{"compound": "sodium calcium lanthanum sulfide (NaCa2LaS4)", "space_group": "P2/m, no. 10", "method": "r2SCAN", "average volume per atom [Å³/atom]": 24.1}
{"compound": "InGaAl3P5", "space_group": "Imm2", "system": "-1% biaxial strain in the (001) plane", "method": "MACE-MPA-0+D3(BJ) (machine-learned potential)", "strain energy per atom [meV per atom]": 1.428, "average in-plane stress (σxx + σyy)/2 (tensile > 0) [GPa]": -1.075}
{"compound": "europium hydride bromide", "space_group": "P4/nmm, no. 129", "method": "PBEsol+SOC", "highest spin magnetic moment among all atomic sites [μ_B]": 6.605, "maximum absolute site-resolved orbital moment m_orb [μ_B]": 0.107}
{"compound": "In3Al2N3As2", "space_group": "Cm", "method": "PET-OMat-S (machine-learned potential)", "minimum optical phonon frequency ω_min at the Γ point (imaginary modes negative) [cm⁻¹]": 57.09}
{"compound": "intermetallic Y2HfPt4Ga3", "space_group": "P-4m2, no. 115", "method": "r2SCAN", "Vzz at the Y nucleus [×10²¹ V/m²]": 3.05, "asymmetry parameter η of the Y EFG tensor": 0.75, "asymmetry parameter η of the Hf EFG tensor": 0.00}
{"compound": "LiB5O7(OH)2", "space_group": "P21/c, no. 14", "method": "r2SCAN", "shear modulus G [GPa]": 16.5, "elastic modulus (E) [GPa]": 41.8, "Poisson ratio (ν)": 0.27, "mass per unit volume [g cm⁻³]": 2.03, "bulk modulus (K) [GPa]": 25.1, "A^U": 7.2}
{"compound": "AlN (10-10) (P63mc)/BeSiN2 (010) (Pna21)", "method": "r2SCAN+rVV10 with HSE06 band edges", "band offset VBM(AlN) − VBM(BeSiN2) [eV]": 0.0145, "band offset CBM(AlN) − CBM(BeSiN2) [eV]": -0.844}
{"compound": "intermetallic VNi6Zn3", "space_group": "P21/m, no. 11", "method": "r2SCAN", "net magnetic moment μ [μB/atom]": 0.00}
{"compound": "C28H22N2O18Sm2", "space_group": "P-1, no. 2", "method": "r2SCAN+rVV10", "C 2p PDOS per atom integrated over occupied states": 2.6, "band center ε_2p − E_VBM of occupied C states [eV]": -5.26, "O 2p PDOS per atom integrated over occupied states": 4.7, "band center ε_2p − E_VBM of occupied O states [eV]": -3.46}
{"compound": "niobium oxide diiodide", "space_group": "C2, no. 5", "method": "r2SCAN+rVV10", "calculated lowest direct bandgap [eV]": 1.09, "calculated Eg (with SOC) [eV]": 1.01, "experiment": "NbOI2 (C2): optical gap 1.74 eV (nanostructure, 100 nm, optical absorption)"}
{"compound": "3R-copper indium oxide", "system": "Cu diffusing interstitially, ion charge: 1, path: the easiest", "method": "HSE06 on a learned potential's paths", "diffusion energy barrier [eV]": 0.17}
{"compound": "platinum copper antimonide (Pt8Cu2Sb)", "space_group": "C2/m, no. 12", "method": "r2SCAN", "plasma energy ħω_p [eV]": 3.19, "root-mean-square Fermi velocity [×10⁵ m/s]": 2.70, "ρ·λ [×10⁻¹⁶ Ω m²]": 15.8, "minimum unscreened plasma frequency [eV]": 3.08, "largest intraband plasma frequency [eV]": 3.35, "product of resistivity and electron mean free path along the most favourable axis [×10⁻¹⁶ Ω m²]": 14.9}
{"compound": "lanthanum palladium copper antimonide (La2Pd4CuSb3)", "space_group": "P-4m2, no. 115", "method": "r2SCAN", "calculated Eg (with SOC) [eV]": 0.00}
{"compound": "hafnium iron silicide (Hf2Fe3Si)", "space_group": "P63/mmc, no. 194", "method": "r2SCAN+rVV10", "shear modulus G [GPa]": 117, "elastic modulus (E) [GPa]": 286}
{"compound": "Ba4BiAsCl2", "space_group": "P2/m, no. 10", "method": "r2SCAN+rVV10", "calculated minimum direct band gap with spin-orbit coupling [eV]": 0.58}
{"compound": "Sc3MgC", "space_group": "C2/m", "method": "r2SCAN", "average Bader volume per Sc atom [Å³]": 16.8, "average Bader volume per Mg atom [Å³]": 30.4, "average Bader volume per C atom [Å³]": 19.8}
{"compound": "Ag12Bi3Sn", "space_group": "P4/mmm", "method": "vdW-DF", "average volume per atom [Å³/atom]": 22.4}
{"compound": "lanthanum gallium molybdenum oxide (La3Ga3Mo2O12)", "space_group": "Ia-3d, no. 230", "method": "HSE06", "calculated energy band gap [eV]": 2.28}
{"compound": "C7H11N3O5", "space_group": "P21, no. 4", "method": "r2SCAN+rVV10", "hole effective mass along [010] [m0]": 5.4, "hole effective mass mh* at 9° from [100] [m0]": 23, "hole effective mass mh* at 9° from the (001) normal [m0]": 45}
{"compound": "3C-silicon carbide", "space_group": "F-43m, no. 216", "system": "Co_C", "method": "HSE06", "remark": "further charges may be stable", "ZPL of the conduction-band-to-defect transition (initial charge state +2) [eV]": 1.49, "Franck–Condon relaxation energy on electron trapping by the +2 charge state [eV]": 0.38, "avg. phonon energy (e⁻ capture at q = +2) [meV]": 75, "Huang–Rhys factor (lower bound) for electron capture in the +2 charge state": 5.0, "luminescence band maximum for radiative capture of an electron by the defect with charge +2 [eV]": 1.11}
{"compound": "intermetallic MgPd4Ag(131) slab", "space_group": "Cmmm, no. 65", "method": "RPBE", "RPBE ΔE_ads(*C) [eV]": 2.52}
{"compound": "AgPd2F5", "space_group": "C2/m", "method": "r2SCAN", "valence-band separation Ev1 − Ev2 within the VBM spin channel [eV]": 0.71}
{"compound": "Sr4Se3S", "space_group": "P4/mmm, no. 123", "system": "Se_S, at the chemical potential limit most favorable to the defect", "method": "r2SCAN+rVV10 with HSE06 band edges", "formation energy ΔEf with the Fermi level at the center of the bandgap [eV]": -0.09}
{"compound": "CuAuTe2", "space_group": "P3m1", "method": "PBEsol", "average volume per atom [Å³/atom]": 26.4}
{"compound": "P2O2Te", "space_group": "I4/mmm", "method": "PBEsol", "remark": "without LO-TO splitting", "maximum zone-center phonon frequency (no LO-TO splitting) [cm⁻¹]": 427}
{"compound": "potassium lithium scandium bromide (KLiScBr5)", "space_group": "C2/c, no. 15", "method": "r2SCAN+rVV10", "formation energy relative to the convex hull [meV per atom]": 38, "E_coh per atom [eV per atom]": 3.65, "mass per unit volume [g cm⁻³]": 3.35}
{"compound": "NaSrAsO4", "space_group": "Pnma, no. 62", "method": "r2SCAN", "formation energy relative to the convex hull [meV per atom]": 0.0, "E_coh per atom [eV per atom]": 4.72, "mass per unit volume [g cm⁻³]": 3.78}
{"compound": "intermetallic MgAu2Ga3", "space_group": "Immm, no. 71", "method": "r2SCAN", "mean net atomic charge of Mg from Bader analysis [e]": 1.62, "mean net atomic charge of Au from Bader analysis [e]": -1.35, "mean net atomic charge of Ga from Bader analysis [e]": 0.36}
{"compound": "brannerite-type cobalt metavanadate", "method": "r2SCAN+U", "relative change in magnetic moment per unit volumetric strain, (dM/M)/(dV/V)": 0.02, "bulk modulus (K) [GPa]": 31.8}
{"compound": "ruthenium silicide (Ru2Si)", "space_group": "C2/m, no. 12", "method": "r2SCAN", "C11 [GPa]": 468, "C12 [GPa]": 171, "C13 [GPa]": 213, "C22 [GPa]": 448, "C23 [GPa]": 188, "C33 [GPa]": 530}
{"compound": "CaCo2SiPb", "space_group": "I4mm, no. 107", "method": "HSE06", "minimum optical phonon frequency ω_min at the Γ point (imaginary modes negative) [cm⁻¹]": 129.9}
{"compound": "C8H10BaN2O7(111) slab", "space_group": "C2/c, no. 15", "system": "terminated by 2 H (out of CH4O2), with O, half a layer of H, CH2O2 (out of CH4O2) and H beneath, from the bulk band edges", "method": "HSE06", "surface electron affinity χ [eV]": 1.78}